DFT-PBEsol predicts that ZnMnSe2 (P-4m2) has a formation energy of -0.5 eV per atom. DFT-r2SCAN gives intermetallic LuYFe3Co (R3m, rhombohedral) a volume of 16 Å³ per atom. r2SCAN+rVV10 predicts that ZnPO3I (P21) has a formation energy of -1.8 eV per atom. DFT-r2SCAN gives uranyl metaborate (C2/c, monoclinic) an electronic permittivity of 3.21. PBE0 gives sodium perchlorate (P-43m, cubic) a net magnetic moment of 0.0 μB per atom. DFT-r2SCAN gives Ni3AgIn2 (P-6m2) a volume of 17 Å³ per atom. r2SCAN+rVV10 predicts that LiAgPdI6 (P312) has a net magnetic moment of 0.0 μB per atom. r2SCAN+U predicts that barium neodymium iron oxide (BaNd2Fe2O7) (P42/mnm, tetragonal) has a density of 6.79 g/cm³ and an energy above competing phases of -20 meV/atom. DFT-PBEsol gives cubic zirconium(III) nitride (biaxial ε_∥ = -3%, (001) plane) a density of states within about 0.2 eV of the Fermi level of 0.310 states/eV per atom, a mean Fermi velocity of 10.53 10⁵ m/s, a Drude plasma energy (mean over directions) of 9.264 eV, a Drude plasma energy (in the basal plane) of 9.414 eV, a Drude plasma energy (along c) of 8.957 eV and a resistivity times mean free path, ρλ (mean over directions) of 6.360 10⁻¹⁶ Ω m². Measurements on ZrN (Fm-3m) find a plasma energy of 8.08 eV (film, Drude-Lorentz fit to a published dielectric function) and a plasma energy of 7.35 eV (film, 295 K, Drude-Lorentz fit to published optical spectra). EAM (force field) gives γ-titanium monoaluminide (under an applied pressure of 2 GPa) (remark: without LO-TO splitting) a highest zone-center phonon frequency of 426 cm⁻¹. r2SCAN+rVV10 predicts that bismuthyl fluoride (Pnma, orthorhombic) has a highest vibration at Γ, without the longitudinal shift of 516 cm⁻¹, a frequency of the strongest Raman line of 139 cm⁻¹, a scattering efficiency of the strongest Raman line above 50 cm⁻¹ of 353.3 10⁻⁹ per cm and steradian, a scattering efficiency of all the Raman lines above 50 cm⁻¹, longitudinal ones aside of 1157.9 10⁻⁹ per cm and steradian and a share of the strongest Raman line in the area of all above 50 cm⁻¹, longitudinal ones aside of 31 %. DFT-r2SCAN gives K3CuC4 (P63/mmc) a net magnetic moment of 0.0 μB per atom.